Within r2SCAN, Ti₅Pt₃ [P6₃/mcm, #193] is found to have a volume of 16 Å³/atom.
Within r2SCAN, Zn₃Al₂S₆ [C2, #5] is found to have a volume of 20 Å³/atom.
Mn₃Pd₁₂Cu [P4/mmm, #123] was studied in r2SCAN, where its nearest neighbours (Pd–Cu) equals 2.72 Å, its nearest neighbours (Pd–Pd) equals 2.72 Å and its nearest neighbours (Mn–Pd) equals 2.75 Å.
Within PBEsol+DMFT, a Ge dopant on an In site (GeIn) in TaRu₂In [P4/mmm, #123] (1 of 8 replaced) is found to have a largest lasting moment of a d shell in the paramagnet of 0.120 μB and a largest instantaneous moment of a d shell of 1.475 μB.
Nb₆RuZn [Pm3̄, #200] was studied in r2SCAN, where its permittivity at 633 nm (ε1) equals -14 and its permittivity at 633 nm (ε2) equals 35.
Within r2SCAN, ordered In₀.₂₅Ga₀.₇₅P [R3m, #160] is found to have a lowest optical phonon at the zone centre (negative if imaginary) of 54.39 cm⁻¹, a mean electronic relative permittivity of 9.540 and a long-wavelength refractive index (mean over directions) of 3.089.
Sr8ZnGa2 [C2/m] was studied in r2SCAN, where its elastic constant (C11) equals 24.5 GPa, its elastic constant (C12) equals 13.6 GPa, its elastic constant (C13) equals 9.8 GPa, its elastic constant (C22) equals 35.5 GPa, its elastic constant (C23) equals 14.6 GPa and its elastic constant (C33) equals 31.8 GPa.
Within PBEsol, a P dopant on an O site (P_O) (site 2 of 4) in α-copper(II) orthovanadate (1 of 16 replaced) is found to have a density of states within about 0.4 eV of the Fermi level of 0.294 states/eV per atom, a spin polarisation near the Fermi level of -26.84 %, a net spin moment of the cell of 2.147 μB and a largest spin moment on one atom of 0.486 μB.
Within r2SCAN, La₂AgS₄ [P2₁/c, #14] is found to have a rms displacement at 298 K (S, a) of 0.103 Å, a rms displacement at 298 K (S, b) of 0.107 Å and a rms displacement at 298 K (S, c) of 0.111 Å.
Within r2SCAN, SrCaNF [R3m, #160] is found to have a highest polar longitudinal frequency of 519 cm-1.
Na₂Ir(OH)₆ [P1̄, #2] was studied in r2SCAN+rVV10, where its bulk modulus equals 37 GPa.
BaCu₂Al₂ [I4/mmm, #139] was studied in r2SCAN, where its width of hyperbolic range equals 0.00 eV and its mean interband ε2 from 800 to 2500 nm equals 25.
Electrons in ZnCl2 [I-42d] was studied in r2SCAN with spin–orbit coupling, where its Seebeck coefficient at 900 K (doping 1e+18 per cm³) equals -533 μV/K, its Seebeck coefficient at 900 K (doping 1e+19 per cm³) equals -336 μV/K and its Seebeck coefficient at 900 K (doping 1e+20 per cm³) equals -155 μV/K.
Within r2SCAN, La₂CoPtN [P4/mmm, #123] is found to have a sizes of spin moments (with spin-orbit coupling, Co) of 1.47 μB.
Within r2SCAN, a (100)-oriented surface of ruthenarsenite (ruthenium monoarsenide) (top layer half a layer of Ru, then As) is found to have an outer atoms move out from slab middle (Ru) of -0.18 Å.
C substituting for N (next to 1 Li, 1 Nb and 4 Sc) in LiSc2NbN4 [Fmm2] (1 in 16) was studied in PBEsol, where its substitution energy equals 4.0 eV.
Within r2SCAN, Y₃Cu₃Al₈ [Immm, #71] is found to have a reflectance (450 nm) of 57 %, a reflectance (550 nm) of 56 %, a reflectance (633 nm) of 57 % and a reflectance (650 nm) of 56 %.
hexagonal nickel(II) selenide [P6₃/mmc, #194] was studied in r2SCAN+rVV10, where its volume equals 16 Å³/atom. Measurements on it find a volume of 15.51 Å³/atom (diffraction).
Zr₂TaSe₆ [R3̄, #148] was studied in rVV10, where its bulk modulus equals 39 GPa.
PbMoO₃(SeO₃) [P1̄, #2] was studied in r2SCAN, where its mean electron mass equals 1.40 m_e.
Within r2SCAN with HSE06 band edges, a Li dopant on a Cd site (LiCd) in Cd₂(SO₄)(OH)₂ [C2/c, #15] (defect formation energy minimized over growth conditions) (remark: further charges may be stable) is found to have a formation energy with Fermi level in mid gap of 1.19 eV.
Cs₂TcICl₅ [I4mm, #107] was studied in r2SCAN+rVV10, where its energy above hull equals 18 meV/atom, its cohesive energy equals 3.45 eV/atom, its density equals 3.90 g/cm³ and its formation energy with spin-orbit coupling equals -1.642 eV/atom.
a hexagonal ScB₂(0001)/InSe(0001) [P6̄m2] Schottky contact was studied in r2SCAN+rVV10 with HSE06 band edges (remark: this method failed a lab check: a barrier's change between two metals on one substrate), where its electron barrier equals 0.53 eV and its hole barrier equals 0.57 eV.
Within r2SCAN+rVV10, MoO₃ (molybdic oxide) [Pc, #7] (remark: without LO-TO splitting) is found to have a top optical phonon of 1021 cm-1. Measurements on MoO3 (alpha, orthorhombic layered, Pnma) find a highest zone-centre phonon of 992 cm⁻¹ (300 K, micro-Raman).
Within r2SCAN with HSE06 band edges, an Al dopant on a Be site (AlBe) in Zn₃BeSe₄ [I4̄2m, #121] (defect formation energy minimized over growth conditions) is found to have a formation energy with Fermi level at valence band top (charge +1) of -1.57 eV, a formation energy with Fermi level at valence band top (charge 0) of 1.38 eV and a formation energy with Fermi level at valence band top (charge -1) of 4.66 eV.
cubic YB₁₂(111) deposited on rhombohedral Al₄C₃(0001) was studied in r2SCAN+rVV10, where its shortest distance across equals 1.71 Å.
NiCuGa2 [Pnma] was studied in r2SCAN, where its absorption of a small sphere in water (400 to 700 nm) equals 13 μm²/μm³ and its absorption of a small sphere in water (700 to 1350 nm) equals 5.5 μm²/μm³.
SrAg2SiSeS3 [P1] was studied in r2SCAN, where its volume equals 23 Å³/atom.
Within TM, FeSi [Pm-3m] (+1% biaxial strain in the (110) plane) is found to have a volume of 10 Å³/atom.
Sr3U4N9 [R3] was studied in r2SCAN, where its effective density of valence states at 300 K equals 8.7e+20 per cm³, its distance to the next valence band of its spin equals 0.08 eV and its distance to the valence top of the other spin equals 0.13 eV.
Within r2SCAN, CaNi5P2 [Immm] is found to have an absorption of a small sphere in water (400 to 700 nm) of 23 μm²/μm³ and an absorption of a small sphere in water (700 to 1350 nm) of 6.3 μm²/μm³.
BaSr3O4 [Cmmm] was studied in r2SCAN, where its elastic constant (C44) equals 47.4 GPa, its elastic constant (C55) equals 58.4 GPa and its elastic constant (C66) equals 48.4 GPa.